DFT results

crystal, space group, case, method, remark, result, measured
GaMgPd5, P4/mmm, "neutral magnesium-on-palladium antisite (12-fold site), 28-atom cell, from the pure elements", PET-OMat-S (machine-learned potential), -, formation energy -1.15 eV, -
RhCo2Pt, I-4m2, "(100) surface, 3.7 Å film", HSE06, -, density of states within about 0.2 eV of the Fermi level 0.308 states/eV per atom; spin polarisation near the Fermi level -15.52 %; largest spin moment on one atom 2.436 μB, -
amorphous Al0.5Si0.39Mg0.11O1.64, -, -, r2SCAN+rVV10, a learned potential made the glass, mean Born charge (Al) 2.74 e; mean Born charge (Mg) 2.07 e; mean Born charge (O) -1.72 e; mean Born charge (Si) 3.16 e, -
Lu3Ga5O12 garnet, -, lutetium interstitial, r2SCAN with HSE06 band edges, -, unpaired electrons (charge +3) 0.00; unpaired electrons (charge +2) 1; unpaired electrons (charge +1) 0.00, -
(001)-oriented gamma-NOTa surface, -, 6.4 Å film, PBEsol, -, theoretical band gap 1.88 eV, "bulk NOTa (C2/m): band gap 2.03 eV (powder, optical)"
AsBr6CsLi2, R-3, -, PBEsol, -, bulk modulus 13 GPa, -
Hf3TaRu4, P4/mmm, -, r2SCAN, -, shear modulus 95 GPa; Young's modulus 250 GPa, -
MnMoP2, P63/mmc, -, r2SCAN, -, formation energy -0.63 eV per atom, -
AlO6PtSr2, P-1, -, r2SCAN, -, "electrons per atom (filled shells, Pt 5d) 7.3; band centre from the Fermi level (filled shells, Pt 5d) -4.81 eV; electrons per atom (filled shells, Al 3p) 0.6; band centre from the Fermi level (filled shells, Al 3p) -5.04 eV; electrons per atom (filled shells, O 2p) 5.1; band centre from the Fermi level (filled shells, O 2p) -2.95 eV", -
HfAs2O7, P21/c, Co on Hf's site, r2SCAN with HSE06 band edges, further charges may be stable, zero phonon line (electron capture at charge 0) 4.05 eV; relaxation energy (electron capture at charge 0) 0.74 eV; mean phonon energy (electron capture at charge 0) 90 meV; lower bound on the Huang Rhys factor (electron capture at charge 0) 8.2; classical barrier to nonradiative capture (electron capture at charge 0) 3.73 eV; emission peak if radiative (electron capture at charge 0) 3.31 eV, -
(100)-oriented LaPdRhSi2 surface, I-4m2, 6.2 Å film, HSE06, doubtful: it includes the strain energy of another functional's geometry, surface energy 1.44 J/m², -
AuCu2Y3, P-3m1, -, r2SCAN, -, volume 21.6 Å³ per atom, -
GaNaO6Si2 clinopyroxene, -, -, r2SCAN, -, electronic permittivity 2.89; ionic permittivity 4.65; refractive index 1.70; birefringence 0.009; reflectance below the gap 0.067; electronic polarisability 9.64 Å³ per formula unit, -
Ba2FeO6Ru, Fm-3m, at 300 K, r2SCAN+U, -, median free path (heat carriers) 14 nm; median speed (heat carriers) 3.1 km/s; median lifetime (heat carriers) 5.5 ps, -
As3GeSi2, C2/m, "sulfur substituting for arsenic, site 4i at 0.33 0 0.33", DD-RSH-CAM, -, transition level above valence band (+1/0) 1.25 eV; transition level below conduction band (+1/0) 0.04 eV, -
HgISb, C2/m, -, r2SCAN+rVV10, -, field gradient Vzz (Sb) -15.1 ×10²¹ V/m²; field gradient's asymmetry (Sb) 0.62; quadrupole coupling size (Sb) 199 MHz; highest NQR line (Sb) 56.0 MHz; field gradient Vzz (I) -21.3 ×10²¹ V/m²; field gradient's asymmetry (I) 0.01, -